{"compound": "ordered SrMg0.8Zn0.2", "space_group": "P4/mmm", "method": "DFT (r2SCAN)", "remark": "metallic, and in good metals electrons carry most of the heat", "bulk over shear modulus": 1.60, "longitudinal sound speed [km/s]": 3.76, "transverse sound speed [km/s]": 2.19, "mean sound speed [km/s]": 2.43, "Debye temperature [K]": 221, "minimum lattice thermal conductivity [W/(m K)]": 0.42}
{"compound": "Ca2HfO4", "space_group": "Pbam", "system": "interstitial O, in the growth that favours it most", "method": "r²SCAN with HSE06 band edges", "remark": "further charges may be stable", "formation energy with Fermi level at valence band top (charge +1) [eV]": 1.03, "formation energy with Fermi level at valence band top (charge 0) [eV]": 1.98, "formation energy with Fermi level at valence band top (charge -1) [eV]": 4.25, "formation energy with Fermi level at valence band top (charge -2) [eV]": 6.54}
{"compound": "α-gold monoselenide", "method": "rev-vdW-DF2", "volume [Å³ per atom]": 23.7, "lab value": "volume 23.11 Å³/atom (diffraction)"}
{"compound": "Cs3LiTi7O16", "space_group": "P1", "system": "V on Li's site", "method": "r²SCAN with HSE06 band edges", "remark": "further charges may be stable", "transition level above valence band (+1/0) [eV]": 4.46}
{"compound": "titanium(IV) sulfite", "space_group": "P2_1/c", "method": "r²SCAN+U", "electron mass (normal to the bc plane) [m_e]": 1.8, "electron mass (along b) [m_e]": 2.6, "electron mass (along c) [m_e]": 3.8}
{"compound": "Fe2Zn", "space_group": "Cmcm", "method": "DFT (r2SCAN)", "unscreened plasma energy of free electrons [eV]": 5.99, "least unscreened plasma energy over polarisations [eV]": 5.62, "lowest plasmon [eV]": 15.30, "plasmonic quality −ε1/ε2 at 633 nm": 0.24, "sunlight absorbed by an opaque piece [%]": 37, "daylight through a 10 nm film [%]": 26}
{"compound": "RuTc3", "space_group": "P6_3/mmc", "method": "DFT (r2SCAN)", "mean Bader basin volume (Tc) [Å³]": 13.8, "mean Bader basin volume (Ru) [Å³]": 14.6}
{"compound": "Fe4Sb3", "space_group": "C2/m", "method": "DFT (r2SCAN)", "nearest neighbours (Fe–Fe) [Å]": 2.41, "nearest neighbours (Fe–Sb) [Å]": 2.60}
{"compound": "ZnF2(110)/ScVO4(101), lattice match 3", "method": "r²SCAN+rVV10", "work of separation [J/m²]": 0.654, "shortest distance across [Å]": 1.98, "interface dipole [eV]": 0.957}
{"compound": "K3N11P6", "space_group": "P4_132", "method": "DFT (r2SCAN)", "electron density of states mass [m_e]": 0.66, "effective density of conduction states at 300 K [per cm³]": 1.4e+19, "distance to the next conduction band [eV]": 0.50, "hole mass [m_e]": 2.0, "hole density of states mass [m_e]": 1.8, "effective density of valence states at 300 K [per cm³]": 6e+19}
{"compound": "cubic CuI(110)/cubic CdS(110) interface", "method": "r²SCAN+rVV10 with HSE06 band edges", "remark": "not checked against measurements", "valence offset (film less substrate) [eV]": 1.17, "conduction offset (film less substrate) [eV]": 1.61}
{"compound": "InP/In0.75Ga0.25As0.1875P0.8125 heterostructure grown on InP(110)", "method": "HSE06 + spin-orbit coupling", "electron barrier from the first layer into the second [eV]": -0.089, "hole barrier from the first layer into the second [eV]": -0.143, "computed first layer's gap [eV]": 1.384, "computed second layer's gap [eV]": 1.152}
{"compound": "MoRuV", "space_group": "P4/nmm", "method": "DFT (r2SCAN)", "shear modulus [GPa]": 112, "Young's modulus [GPa]": 293, "Poisson ratio": 0.31, "density [g/cm³]": 9.66, "hydrostatic bulk modulus [GPa]": 255, "universal anisotropy index": 0.12}
{"compound": "AuKO8S2", "space_group": "C2/c", "method": "hybrid DFT (HSE06)", "computed least direct gap [eV]": 3.22, "computed band gap with spin-orbit coupling [eV]": 3.24, "computed least direct gap with spin-orbit coupling [eV]": 3.30}
{"compound": "Cu4FeRh", "space_group": "Amm2", "method": "hybrid DFT (HSE06)", "volume [Å³ per atom]": 12.7}
{"compound": "B2 RhAl", "space_group": "Pm-3m", "system": "-2% biaxial strain in the (111) plane", "method": "optPBE-vdW", "lowest optical phonon at the zone centre (negative if imaginary) [cm⁻¹]": 249.1}
{"compound": "AuBr2I3Rb6", "space_group": "C2/m", "method": "r²SCAN+rVV10", "energy above hull [meV/atom]": 25, "cohesive energy [eV/atom]": 2.88, "density [g/cm³]": 3.91, "formation energy with spin-orbit coupling [eV/atom]": -1.516}
{"compound": "GaLa2Rh2", "space_group": "C2/c", "method": "DFT (r2SCAN)", "shear modulus [GPa]": 18.4, "Young's modulus [GPa]": 51.7, "Poisson ratio": 0.40, "density [g/cm³]": 8.34, "hydrostatic bulk modulus [GPa]": 89.7, "universal anisotropy index": 2.0}
{"compound": "NiO3Pt", "space_group": "R-3", "method": "r²SCAN+U", "mean on site force constant (Ni) [N/m]": 188, "mean on site force constant (Pt) [N/m]": 686, "mean on site force constant (O) [N/m]": 255}
{"compound": "I4PaZr", "space_group": "Cm", "method": "hybrid DFT (HSE06)", "computed least direct gap [eV]": 0.92}
{"compound": "InPO4(010)/MgF2(101)", "method": "r²SCAN+rVV10", "work of separation [J/m²]": 0.78, "shortest distance across [Å]": 1.91, "interface dipole [eV]": 0.93}
{"compound": "GaSe3SnTl", "space_group": "Cmcm", "method": "r²SCAN+rVV10", "electrons per atom (filled shells, Sn 5s)": 1.9, "band centre from the Fermi level (filled shells, Sn 5s) [eV]": -6.03, "electrons per atom (filled shells, Sn 5p)": 1.7, "electrons per atom (filled shells, Se 4p)": 4.5, "band centre from the Fermi level (filled shells, Se 4p) [eV]": -3.52}
{"compound": "Pnnm RuAs2(001) on P21/m V2O5(001)", "method": "r²SCAN+rVV10", "work of separation [J/m²]": 1.13, "shortest distance across [Å]": 1.87, "interface dipole [eV]": -2.57}
{"compound": "ordered MgS0.5Te0.5", "space_group": "P3m1", "system": "under an applied pressure of 2 GPa", "method": "GAM", "volume [Å³ per atom]": 27.4}